Au2CdGeTe4 (space group I-4) by SevenNet-l3i5 (machine-learned potential) => cell volume per atom 32.8 Å³/atom
ordered Rb0.5K0.5Br (space group R-3m) by LDA => cell volume per atom 34.6 Å³/atom
SrNi6Ga4 (space group P-6m2) by r²SCAN => cell volume per atom 14.0 Å³/atom
K3Pr2AcSe6 (space group C2/m) by r2SCAN+rVV10 => cell volume per atom 32.0 Å³/atom
Ta2GaC MAX phase (space group P63/mmc), at 16 GPa by r²SCAN => cell volume per atom 13.3 Å³/atom
O1-NiO2 (space group P-3m1) by r2SCAN+U+rVV10 => cell volume per atom 9.6 Å³/atom
HfTa2SiC4 (space group P3m1) by GGA-PBEsol => cell volume per atom 13.4 Å³/atom
SrAg4Zn2 (space group I4/mmm) by r²SCAN => cell volume per atom 19.2 Å³/atom
CaAl2Si2O7(OH)2·H2O (space group Cmcm) by vdW-DF-cx => cell volume per atom 8.9 Å³/atom [measured: volume 8.88 Å³/atom (295 K, diffraction)]
Sc12AlSe16 (space group P-4m2) by r²SCAN => cell volume per atom 22.2 Å³/atom
RbTlBe2F6 (space group Imma) by r²SCAN => cell volume per atom 15.2 Å³/atom
CsKLiH3 (space group P2_1/m) by r²SCAN => cell volume per atom 23.6 Å³/atom
La2AuSe (space group Cmcm) by r2SCAN+rVV10 => cell volume per atom 28.0 Å³/atom
scandium monotelluride (space group P6_3/mmc), +1.6% isotropic strain within the (0001) plane by r2SCAN+SOC => cell volume per atom 25.8 Å³/atom [measured: unstrained ScTe (P63/mmc): volume 24.71 Å³/atom (293 K, diffraction)]
K2NaHgCl5 (space group Cmc2_1) by r2SCAN+rVV10 => cell volume per atom 26.8 Å³/atom
In3Al2AsSb4 (space group R3m), -2% isotropic strain within the (10-10) plane by SevenNet-0 (machine-learned potential) => cell volume per atom 31.9 Å³/atom
Rb2CaCl2I2 (space group I4/mmm) by HSE => cell volume per atom 39.3 Å³/atom
CoNiGa2 (space group P4/mmm) by r²SCAN => cell volume per atom 11.8 Å³/atom
AuBO2 (space group Fmmm) by GGA-PBEsol => cell volume per atom 13.7 Å³/atom
IrAsTe (space group P2_13) by r2SCAN+rVV10 => cell volume per atom 19.7 Å³/atom
In5N4P (space group R3m), at 5 GPa by SevenNet-l3i5 (machine-learned potential) => cell volume per atom 17.0 Å³/atom
TlSe-type In0.5Ga0.5Se, spin polarisation off by r²SCAN => cell volume per atom 25.8 Å³/atom
SrRhCu (space group C2/m) by r²SCAN => cell volume per atom 21.4 Å³/atom
Mg2Sb2Te5 (space group P-3m1) by r2SCAN+rVV10 => cell volume per atom 30.1 Å³/atom